Calculated properties

## YPt5Al2 (space group I4/mmm)
DFT-r2SCAN results
energy above hull (E$_{hull}$): 0.0 meV/atom
cohesive energy of the solid: 6.10 eV per atom
D(E$_F$): 0.20 per eV per atom
unrenormalised electronic heat capacity coefficient: 3.68 mJ/(mol K²)
ρ$_{calc}$: 14.7 g cm⁻³
ΔH$_f$ (incl. SOC): -1.098 eV per atom

## V$_2$FeNi$_5$ (space group No. 55)
DFT-r2SCAN results
energy above hull (E$_{hull}$): 51 meV/atom
cohesive energy of the solid: 4.81 eV per atom
D(E$_F$): 0.66 per eV per atom
unrenormalised electronic heat capacity coefficient: 12.40 mJ/(mol K²)
ρ$_{calc}$: 8.42 g cm⁻³

## CuInTeS (space group No. 160)
r2SCAN+rVV10 results
energy above hull (E$_{hull}$): 102 meV/atom
cohesive energy of the solid: 3.47 eV per atom
D(E$_F$): 0.22 per eV per atom
unrenormalised electronic heat capacity coefficient: 2.08 mJ/(mol K²)
ρ$_{calc}$: 5.49 g cm⁻³
ΔH$_f$ (incl. SOC): -0.379 eV per atom

## ordered BaZnGe$_{0.5}$Si$_{0.5}$ (space group No. 99)
DFT-r2SCAN results
energy above hull (E$_{hull}$): 55 meV/atom
cohesive energy of the solid: 3.07 eV per atom
D(E$_F$): 0.11 per eV per atom
unrenormalised electronic heat capacity coefficient: 0.78 mJ/(mol K²)
ρ$_{calc}$: 5.37 g cm⁻³

## Sc$_6$CoGa$_2$ (space group No. 189)
DFT-r2SCAN results
energy above hull (E$_{hull}$): 53 meV/atom
cohesive energy of the solid: 4.25 eV per atom
D(E$_F$): 0.54 per eV per atom
unrenormalised electronic heat capacity coefficient: 11.43 mJ/(mol K²)
ρ$_{calc}$: 4.24 g cm⁻³

## SrPt$_4$Sn$_{12}$ (space group No. 204)
DFT-r2SCAN results
energy above hull (E$_{hull}$): 3 meV/atom
cohesive energy of the solid: 4.16 eV per atom
D(E$_F$): 0.45 per eV per atom
unrenormalised electronic heat capacity coefficient: 17.9 mJ/(mol K²)
ρ$_{calc}$: 8.92 g cm⁻³
ΔH$_f$ (incl. SOC): -0.410 eV per atom

## glassy N$_{0.53}$Si$_{0.42}$O$_{0.05}$ (density 2.909 g/cm³)
r2SCAN+rVV10 results
remark: a learned potential made the glass
vibrational entropy S$_{vib}$ at 300 K: 1.23 k_B per atom
zero-point energy: 108 meV/atom

## NiSe$_2$ (space group No. 164), -2.4% biaxial strain parallel to (0001)
PBEsol+DMFT results
Sommerfeld coefficient γ: 3.894 mJ/(mol K²)
measured: unstrained NiSe2 (Pa-3): Sommerfeld coefficient 8.49 mJ/(mol K²) (by heat capacity)